First-principles data

GGA-PBEsol predicts that HfZr2Zn (P4/mmm) has a magnetization M of 0.00 μB/atom.
r2SCAN+U gives Y2MnTiO6 (P21/c) a max. atomic moment of 4.17 Bohr magnetons, a saturation magnetization of 0.00 T and a FM stabilisation energy against the most favourable competing order of -3 meV per magnetic atom.
In the lab, ZrO2 (P21/c) shows a volume of 11.74 Å³/atom (diffraction). GGA-PBE gives zirconium(IV) oxide (ZrO2) (P-62m) an average volume per atom of 10.2 A^3/atom.
PBE+D3(BJ) predicts that a freestanding sheet of Y2GeI2 (R-3m) (3 ML) has a cleavage energy of 0.26 J/m^2.
In the lab, unstrained ZnO (wurtzite, P63mc) shows an electron mobility of 200 cm²/(V s) (bulk). PBEsol on HSE06 bands + spin-orbit coupling gives wurtzite zinc monoxide ((0001) plane strained biaxially by -0.75%) a μn (directional avg., T = 300 K) of 314.5 cm2/V·s, a mean electron mobility in the plane of strain at 300 K of 333.7 cm2/V·s and a μe at 300 K (⊥ strained plane) of 276.1 cm2/V·s.
revPBE gives fluorite-type copper dialuminide a density of states within about 0.2 eV of the Fermi energy of 0.276 states/eV per atom and a mean Fermi velocity ⟨vF⟩ of 11.43 10⁵ m/s.
PBE+D3(BJ) gives a freestanding sheet of W2Se3Te (C2/m) (1 ML) a cleavage energy of 0.59 J/m^2.
HSE06 with spin-orbit coupling where it matters gives Ca3AsCl3 (Pm-3m) an electron band mass of 0.53 m_e.
GGA-PBE gives In2HfF6 (P-3m1) a theoretical band-gap energy of 2.32 eV.
GGA-PBE gives Ru2Pt (P-3m1) a density of states within about 0.2 eV of the Fermi energy of 1.093 states/eV per atom and a mean Fermi velocity ⟨vF⟩ of 4.966 10⁵ m/s.
r2SCAN+rVV10 gives ThUPdPt5 (P4/mmm) (remark: the magnetic order is undecided) a magnetization M of 0.29 μB/atom.
r²SCAN predicts that LiIn2 (P-3m1) has an average volume per atom of 22.8 A^3/atom.